DFT results

* Al2Cs3Sb3 (P21/m): r²SCAN+rVV10 V/N 37.3 Å3/atom
* Hf4NiPt3 (Pmm2): r2SCAN V/N 18.1 Å3/atom
* AlB2GaN4 (R3m), +0.5% biaxial strain in the (0001) plane: r2SCAN V/N 8.5 Å3/atom
* Cl6KV (F-43m): HSE06 V/N 30.2 Å3/atom
* AgMg3Zn2 (Amm2): OFR2 V/N 17.2 Å3/atom
* C14H28N2O8 (P-1): r²SCAN+rVV10 V/N 7.7 Å3/atom
* Sc3SbTe (Pnma): PBEsol V/N 23.4 Å3/atom
* rock-salt ScAs (Fm-3m): PBEsol V/N 19.8 Å3/atom [experiment: volume 20.39 Å³/atom (diffraction)]